Calculated properties

formula & symmetry & case & measured & method & remark & computed energy gap [eV] \\
\hline
VI$_2$·2H$_2$O & P$\bar{1}$, #2 & - & - & HSE06 & - & 3.69 \\
SiAs$_4$Te$_7$ & P$\bar{3}$m1, #164 & - & - & HSE06 & - & 0.36 \\
Dy5Ru2Te2 & Cmce & - & - & r2SCAN+rVV10 & 4f levels left out & 0.00 \\
CaNiO3 & Cmcm & - & - & HSE06 & - & 1.79 \\
Lu3RuGa2Zn3 & P-62m & - & - & HSE06 & - & 0.00 \\
Ni$_2$Pt & Cmcm, #63 & - & - & HSE06 & - & 0.00 \\
GdRuZnB$_6$ & Pbam, #55 & - & - & r2SCAN & - & 0.44 \\
SrYAgTeSe$_2$ & Cmcm, #63 & - & - & HSE06 & - & 1.75 \\
Ge$_{0.881}$Ti$_{0.119}$O$_2$ & P4$_2$/mnm, #136 & substitutionally disordered alloy & - & HSE06 & - & 3.83 \\
MnVO4 & Cmcm & - & - & HSE06 & - & 1.67 \\
Li2In2SiSe6 & Cc & - & band gap 2.54 eV (powder) & HSE06 & - & 2.46 \\
Fe4ZnC2 & Pnma & - & - & r2SCAN & - & 0.00 \\
WAl & P4/nmm, #129 & - & - & r2SCAN & - & 0.00 \\
Nb$_3$Ta$_2$Mo$_2$ & R$\bar{3}$m, #166 & - & - & optB88-vdW & - & 0.00 \\
Cd$_3$HgMn$_2$Te$_6$ & P3m1, #156 & on the lattice of Cd3HgZn2Te6 & - & PBEsol+DMFT & - & 0.74 \\
PbLuAuS$_3$ & Cmcm, #63 & - & - & r2SCAN & - & 1.50 \\